Computed values

Within r²SCAN+D3(BJ), In₄Al₂P₃Sb₃ [P3m1] (uniaxially strained by +1.6% along [112̄0], zero transverse strain) is found to have a computed band gap of 0.00 eV. Within r²SCAN+SOC, n-type carriers in sulvanite-type Cu₃NbS₄ is found to have a highest power factor over relaxation time (300 K) of 14 ×10¹⁰ W/(m K² s), a highest power factor over relaxation time (600 K) of 33 ×10¹⁰ W/(m K² s) and a highest power factor over relaxation time (900 K) of 43 ×10¹⁰ W/(m K² s). TiPtZn₂ [Fm3̄m] was studied in r2SCAN, where its volume equals 14.3 Å³ per atom. Li2HgSiSe4 [I-42m] was studied in r²SCAN+rVV10, where its shear modulus equals 16 GPa and its Young's modulus equals 42 GPa. Within PBEsol, Zn2Cu [P4/nmm] (-2.4% biaxial strain in the (001) plane) is found to have a density of states within about 0.2 eV of the Fermi level of 0.217 states/eV per atom. Within r²SCAN+rVV10 shifted to the HSE06 gap, RbSbTe₂ [R3̄m] is found to have a refractive index at long wavelengths of 3.51, an electronic permittivity of 12.3, a refractive index at 589 nm of 4.81, a birefringence at long wavelengths of 0.537, a birefringence at 589 nm of 1.644 and an onset of direct absorption at 1 per μm of 1.64 eV. CdBeTe₂(110) surface [I4̄2d] (Te termination above CdBe) was studied in r²SCAN+rVV10, where its outer atoms move out from slab middle (Te) equals 0.18 Å. Within r2SCAN, La₃LuBeS₇ [P6₃] is found to have an energy above hull of 95 meV/atom, a cohesive energy of 5.56 eV/atom and a density of 4.82 g/cm³. Within r²SCAN+rVV10, H-form P₄O₁₀ is found to have a mean Bader basin volume (P) of 3.1 Å³ and a mean Bader basin volume (O) of 17.0 Å³. Co₂VGe [Fm3̄m] was studied in r2SCAN, where its largest atomic moment equals 1.20 μB, its magnetisation equals 0.75 T, its size of the spin polarisation at Fermi level equals 100 % and its lead of parallel spins over the best other order equals 94 meV per magnetic atom. Ba₃SrN₂F₂ [Cm] was studied in r2SCAN, where its refractive indices for light polarised (at θ = 84° from z and φ = 0° from x) equals 2.052, its refractive indices for light polarised (along b) equals 2.267 and its refractive indices for light polarised (at θ = 6° from z and φ = 180° from x) equals 2.282. Within LDA, Rb₂CuAuC₄ [P4/mmm] is found to have a computed band gap of 1.72 eV. Within r²SCAN with HSE06 band edges, the oxygen self-interstitial (Oᵢ) in W₂O₃(PO₄)₂ [Pnma] (at the chemical potential limit most favorable to the defect) is found to have a formation energy with Fermi level at valence band top (charge +2) of -1.02 eV, a formation energy with Fermi level at valence band top (charge +1) of 0.04 eV, a formation energy with Fermi level at valence band top (charge 0) of 2.16 eV, a formation energy with Fermi level at valence band top (charge -1) of 6.41 eV and a formation energy with Fermi level at valence band top (charge -2) of 8.87 eV. Within GFN1-xTB (tight binding), PtS [P42/mmc] (+1.5% shear strain between [110] and [001]) (remark: doubtful: it relaxed to a cell whose proportions differ from the given one's by over 8%) is found to have a lowest optical phonon at the zone centre (negative if imaginary) of 75.96 cm⁻¹. Within PBEsol, CaYB₄ [P6/mmm] (cell parameters taken from CaScB₄) is found to have a resistivity from phonons at 300 K (in the basal plane) of 16.93 μΩ cm, a resistivity from phonons at 300 K (along c) of 130.9 μΩ cm, an electron-phonon coupling constant λ of 0.371 and an electrons' mean free path at 300 K of 9.248 nm. Rb₃OF [C2/c] was studied in r²SCAN+rVV10, where its field gradient Vzz (O) equals -1.36 ×10²¹ V/m², its field gradient's asymmetry (O) equals 0.74, its quadrupole coupling size (O) equals 0.841 MHz and its highest NQR line (O) equals 0.232 MHz. The phosphorus self-interstitial (Pᵢ) in MgCuP [Pnma] was studied in r²SCAN with HSE06 band edges, where its transition level above valence band (0/-1) equals 0.01 eV and its transition level below conduction band (0/-1) equals 0.48 eV. NaBiF₄ [P4/mmm] was studied in r2SCAN, where its energy above hull equals 15 meV/atom, its cohesive energy equals 3.89 eV/atom, its density equals 6.01 g/cm³ and its formation energy with spin-orbit coupling equals -2.645 eV/atom. Pd3SnO6 [Cmmm] was studied in r2SCAN, where its mean Bader basin volume (Pd) equals 14.2 Å³, its mean Bader basin volume (Sn) equals 10.8 Å³ and its mean Bader basin volume (O) equals 10.6 Å³. InGa₂BAs₄ [P4̄m2] was studied in PBEsol, where its volume equals 21.4 Å³ per atom. Within r2SCAN, orthorhombic CuNb₂O₆ (remark: without LO-TO splitting) is found to have a highest zone-center phonon of 899 cm⁻¹. Within r²SCAN+rVV10, LaMnSe₃ [P2₁/c] is found to have a formation energy of -1.49 eV per atom. Within r²SCAN with HSE06 band edges, a vacancy on the selenium sublattice (V_Se) in YCuOSe [P4/nmm] is found to have a unpaired electrons (charge +2) of 0.00, a unpaired electrons (charge 0) of 0.00, a unpaired electrons (charge -1) of 1 and a unpaired electrons (charge -2) of 0.00. Within r2SCAN, C on N's site next to Ti on Al's site in wurtzite AlN [P63mc] (remark: C_N–Ti_Al(+4) may not be converged) is found to have a transition level above valence band (+4/+1) of -0.68 eV. MnRh₂WO₈ [Cmmm] was studied in PBEsol+DMFT, where its largest lasting moment of a d shell in the paramagnet equals 3.003 μB and its largest instantaneous moment of a d shell equals 3.172 μB. Within r2SCAN, KNa₂SbF₆ [R3] is found to have an electrons per atom (filled shells, F 2p) of 5.7 and a band centre from the valence band top (filled shells, F 2p) of -3.13 eV. Ca₃P₂ [C2/m] (T/K = 300) was studied in r²SCAN+rVV10, where its lattice thermal conductivity within one 100 nm grain (a) equals 1.9 W/(m K), its lattice thermal conductivity within one 100 nm grain (b) equals 2.1 W/(m K) and its lattice thermal conductivity within one 100 nm grain (c) equals 2.0 W/(m K). La₃SiN₃Se₂ [R3̄] was studied in r2SCAN, where its electrons per atom (filled shells, N 2p) equals 4.2, its band centre from the valence band top (filled shells, N 2p) equals -1.68 eV, its electrons per atom (filled shells, Se 4p) equals 4.7 and its band centre from the valence band top (filled shells, Se 4p) equals -1.35 eV. Cu₄ZnCdSn₂S₈ [C2] ((001)-plane biaxial strain: +2%) was studied in PBEsol, where its energy relative to the unstrained cell equals 5.876 meV/atom and its mean in-plane stress, positive in tension equals 2.429 GPa. CaZnSi [P6₃/mmc] was studied in r2SCAN, where its electron phonon coupling lambda equals 0.14, its three lowest branches share of lambda equals 23 %, its superconducting temperature equals 0.00 K, its superconducting temperature anisotropic equals 0.00 K, its Sommerfeld coefficient with phonon enhancement equals 1.2 mJ/(K² mol of formula units) and its states of both spins at Fermi level equals 0.15 per eV per atom. Within HSE06, AuTeI [P2₁/c] is found to have a lattice constant a of 8.034 Å, a lattice constant b of 7.823 Å, a lattice constant c of 7.308 Å and a cell angle β of 106.68 degrees. When it is measured, a = 7.313, b = 7.624, c = 7.255 Å (crystal structure determination, on the paper's own axes). Interstitial H in InAl7Sb8 [C2] was studied in the study of a defect (r²SCAN+rVV10, against HSE06's band edges), where its defect's formation energy in mid-gap, under the growth that favours it equals 1.63 eV.